SG4 gives ordered PbZnS$_{1.5}$Te$_{0.5}$ in Amm2 a formation energy of -0.3 eV per atom.
HSE gives TiMg$_{2}$SiN$_{4}$ in Pmn2$_{1}$ a formation energy of -1.3 eV per atom.
r²SCAN+rVV10 predicts that Y$_{2}$NiSnSe$_{6}$ (yttrium nickel tin selenide) in P$\bar{3}$1m has a formation energy of -1.1 eV per atom.
r²SCAN predicts that Ag$_{6}$InSb (silver indium antimonide) in P4/mmm has a formation energy of 0.0 eV per atom.
PBE0 gives A15 GaCr$_{3}$ a formation energy of -0.1 eV per atom. As measured, GaCr3 (Pm-3n) has a formation enthalpy of -47.2 kJ/mol (powder, 298 K, direct synthesis calorimetry).
GGA-PBEsol predicts that Hg3Zn3SeTe5 in P3m1 has a formation energy of -0.3 eV per atom.
HSE gives the Ag-Ni-Sn compound Ag$_{2}$Ni$_{3}$Sn$_{2}$ in R$\bar{3}$m a formation energy of -0.1 eV per atom.
r²SCAN predicts that Rb3Cd4F12 in Im-3m has a formation energy of -2.5 eV per atom.
r²SCAN gives the Sr-Rh-Zn-Sn compound Sr$_{2}$Rh$_{3}$ZnSn$_{4}$ in P$\bar{4}$m2 a formation energy of -0.6 eV per atom.
r²SCAN predicts that YSn$_{4}$Ta$_{3}$O$_{13}$ (yttrium tin tantalum oxide) in P1 has a formation energy of -2.5 eV per atom.
r²SCAN predicts that BaAgC$_{2}$ (barium silver carbide) in P4/mmm has a formation energy of 1.5 eV per atom.
r²SCAN predicts that the Mg-Rh-Bi compound MgRh$_{6}$Bi$_{4}$ in P$\bar{6}$m2 has a formation energy of -0.1 eV per atom.